1. LuNbO4 (lutetium niobate) (space group #12): vdW-DF-C09 atomic volume 15 Å^3/atom
2. ordered Hf0.5Ti0.5S2 (space group #164): r2SCAN+rVV10 atomic volume 21 Å^3/atom
3. ZnTiSc (space group #129): DFT (PBEsol) atomic volume 18 Å^3/atom
4. CuInSn (space group P63mc): DFT-LDA atomic volume 21 Å^3/atom
5. HgTe (mercuric telluride) (space group #216): DFT (r2SCAN) atomic volume 36 Å^3/atom; vs experiment: volume = 33.50 Å³/atom (diffraction)
6. C12H17NO3 (space group #2): r2SCAN+rVV10 atomic volume 9 Å^3/atom
7. SnAu2Ag4 (space group #12): DFT (r2SCAN) atomic volume 19 Å^3/atom
8. Hf2SnSSe5 (space group P3m1), +1.6% uniaxial strain along [11-20]: PET-OMAD-S+D3(BJ) (machine-learned potential) atomic volume 23 Å^3/atom
9. Ba2SbSnP (space group #11): DFT (PBEsol) atomic volume 36 Å^3/atom
10. BaIn (space group Cmcm): PET-OMat-S (machine-learned potential) (remark: doubtful: it relaxed to a cell whose proportions differ from the given one's by over 8%) atomic volume 42 Å^3/atom
11. Na2Sb2Se3S (space group #6): DFT (PBEsol) atomic volume 25 Å^3/atom
12. ordered MgIn0.2Ga0.8 (space group #123): DFT (r2SCAN) atomic volume 20 Å^3/atom
13. Mg3SbAs (space group #156): HSE06+D3 atomic volume 22 Å^3/atom